Simulation summary

Ca3ZnO (space group Pm-3m) was studied in DFT-r2SCAN, where its lowest optical phonon at the zone centre (negative if imaginary) equals 103.3 cm⁻¹.
Cu$_2$La$_4$MoO$_{12}$Zn (space group C2/m) was studied in DFT-r2SCAN, where its electron mass (along b) equals 41 m_e and its electron mass (at 5° from [101]) equals 42 m_e.
Al$_4$Au$_2$Sc$_3$ (space group C2/m) was studied in DFT-r2SCAN, where its volume equals 18.4 Å³/atom.
Within DFT-r2SCAN, Al$_2$Cu$_2$PdPtZr$_2$ (space group P$\bar{4}$m2) is found to have a field gradient's asymmetry (Al) of 0.75, a quadrupole coupling size (Al) of 0.391 MHz and a highest NQR line (Al) of 0.108 MHz.
monolayer WS2 on Sb(01-12) was studied in r2SCAN+rVV10 with HSE06 band edges (remark: this method failed a lab check: a barrier's change between two contacts, against spectra), where its electron barrier equals 0.467 eV and its hole barrier equals 1.60 eV.
L21 AlCo$_2$Zr (double counting: fixed, bands: pbesol, kelvin: 600) was studied in PBEsol+DMFT at 600 K with a fixed double counting, paramagnetic, where its paramagnet's gap by DMFT equals 0.0 eV, its mass enhancement by DMFT equals 1.82, its electronic heat capacity coefficient γ by DMFT, per formula unit equals 24.8 mJ/(mol K²), its paramagnet's largest lasting local moment along one axis by DMFT equals 0.42 μB and its largest instantaneous local moment along one axis by DMFT equals 1.45 μB.
Within DFT-PBEsol, Cd$_4$MgSe$_5$TeZn (space group Cm) (-1% equibiaxial strain in (001)) (remark: without LO-TO splitting) is found to have a top optical phonon of 297 cm-1.
Within DFT-PBEsol, CdTe (+3% axial strain in the [001] direction) is found to have a lowest optical phonon at the zone centre (negative if imaginary) of 138.9 cm⁻¹, a mean lattice thermal conductivity at 300 K of 6.683 W/(m K), a lattice thermal conductivity across the c axis at 300 K of 6.538 W/(m K), a lattice thermal conductivity along the c axis at 300 K of 6.972 W/(m K) and a mean lattice thermal conductivity at 300 K with a single isotope of each element of 6.843 W/(m K). As measured, unstrained CdTe (F-43m) has a thermal conductivity of 0.06 W/(cm K) (300 K), a thermal conductivity of 7.5 W/(m K) (300 K) and a thermal conductivity of 6 W/(m K) (298 K, approximate value).
Within DFT-r2SCAN, Tl2Mn2SnS6 (space group C2/m) is found to have a nearest neighbours (Mn–S) of 2.44 Å, a nearest neighbours (Sn–S) of 2.54 Å and a nearest neighbours (Tl–S) of 3.16 Å.
monoclinic KClO3 (space group P21/m) was studied in DFT-r2SCAN, where its mean phonon frequency (K) equals 118 cm-1, its mean phonon frequency (Cl) equals 480 cm-1 and its mean phonon frequency (O) equals 410 cm-1.
Within r2SCAN+U, FeLa$_2$O$_7$Sb (space group Imma) is found to have an electrons per atom (filled shells, Sb 5s) of 0.7, a band centre from the valence band top (filled shells, Sb 5s) of -8.34 eV, an electrons per atom (filled shells, Sb 5p) of 1.1, a band centre from the valence band top (filled shells, Sb 5p) of -5.02 eV, an electrons per atom (filled shells, O 2p) of 4.9 and a band centre from the valence band top (filled shells, O 2p) of -2.58 eV.
Within DFT-r2SCAN, Cu$_2$Ga$_2$SeTe$_3$ (space group C2) is found to have a shear modulus of 29 GPa and a Young's modulus of 75 GPa.